Computed values

[PBEsol0+SOC] Sr2SnO3Se (Ama2): calculated minimum direct energy gap = 3.851 eV
[HSE] TiO2, migration of the silver interstitial, rutile, doubly positive, unpaired electrons: 1 (remark: The test that the top is a first-order saddle didn't settle; this method missed its lab check): migration energy along the [0 0 1] direction = 0.54 eV
[r2SCAN+rVV10] BaB2GeO6 (R-3): calculated band gap = 4.9 eV
[r²SCAN] α-Ga2O3: ΔHf = -2.1 eV per atom [lab value: Ga2O3 (C2/m): formation enthalpy = -1080 kJ/mol (298 K)]
[r2SCAN+U] CuCm2(SO4)2(TeO3)2 (P-1): average volume of copper atoms by Bader partitioning = 9.0 Å3, average Bader volume of Cm = 16.9 Å3, average volume of tellurium atoms by Bader partitioning = 18.3 Å3, average volume of sulfur atoms by Bader partitioning = 3.6 Å3, average volume of oxygen atoms by Bader partitioning = 14.8 Å3
[r²SCAN] Ba2YFeO5 (Cmc21): MFA critical temperature Tc = 499 K, Curie–Weiss temperature = -490 K, spin wave (SW) bandwidth WSW = 54 meV, largest spin-wave velocity = 29 km/s
[r²SCAN] TaMnP (P-62m): Bader partial charge averaged over Ta sites = 1.23 e, Bader partial charge averaged over Mn sites = 0.33 e, Bader partial charge averaged over P sites = -1.56 e
[r2SCAN+rVV10 and r2SCAN] Sr2ZnSbAs (Cmc21): second-order elastic constant C44 = 23.3 GPa, second-order elastic constant C55 = 28.2 GPa, second-order elastic constant C66 = 33.1 GPa
[OFR2] Pb7Bi4Se13 (C2/m): calculated band gap = 0.6 eV [lab value: band gap = 0.23 eV (diffuse reflectance)]
[r²SCAN] Sr3Ga10GeO20 (C2/m) (remark: has imaginary modes; without LO-TO splitting): highest-frequency Γ mode without LO–TO splitting = 828 cm^-1
[r²SCAN] BaPd2Zn (Pmmn): wavelength at the reflectance minimum = 440 nm, reflectance R(λ_dip) = 41 %
[r²SCAN] SrSn2As2 (R-3m): density ρ = 5.62 g/cc, E_compound − E_competing phases = -20 meV/atom, crystal binding energy relative to isolated atoms = 3.44 eV per atom, DOS(EF) = 0.01 per eV per atom